First-principles data

vacancy-ordered double perovskite cesium tellurium bromide by HSE06 => computed least direct gap 2.81 eV, computed band gap with spin-orbit coupling 2.42 eV, computed least direct gap with spin-orbit coupling 2.69 eV [measured: optical gap 2.2 eV (optical)]
AgMn3Cl8 (C2/m) by HSE06 => computed least direct gap 0.70 eV
cubic spinel zinc germanate by HSE06 => computed least direct gap 3.47 eV [measured: Zn2GeO4 (R-3): band gap 4.68 eV]
La2HfVN5 (Cmc2_1) by r2SCAN => computed least direct gap 1.35 eV, computed band gap with spin-orbit coupling 1.25 eV
C9H10N4O4 (P-1) by HSE06 => computed least direct gap 2.65 eV, computed band gap with spin-orbit coupling 2.65 eV
NaH4I (Immm) by HSE06 => computed least direct gap 5.77 eV, computed band gap with spin-orbit coupling 5.41 eV, computed least direct gap with spin-orbit coupling 5.50 eV
CmIO5 (C2/c) by HSE06 => computed least direct gap 2.92 eV, computed band gap with spin-orbit coupling 2.34 eV
pyroxene-type BiGaO3 by HSE06 => computed least direct gap 3.17 eV, computed band gap with spin-orbit coupling 2.91 eV, computed least direct gap with spin-orbit coupling 2.97 eV
MgIn4Se7 (C2) by HSEsol => computed least direct gap 1.70 eV, computed band gap with spin-orbit coupling 1.64 eV, density 5.10 g/cm³, energy above competing phases 9 meV/atom
monoclinic arsenic triselenide by HSE06 => computed least direct gap 2.25 eV [measured: As2Se3 (phase not stated): smallest direct gap 2.0 eV (single crystal, 300 K, optical absorption)]
K3OAt (Pm-3m) by r2SCAN+rVV10 => computed least direct gap 1.17 eV, computed band gap with spin-orbit coupling 1.17 eV, computed least direct gap with spin-orbit coupling 1.17 eV
Cs2BeO2 (P21/c) by HSE06 => computed least direct gap 4.18 eV, computed band gap with spin-orbit coupling 4.12 eV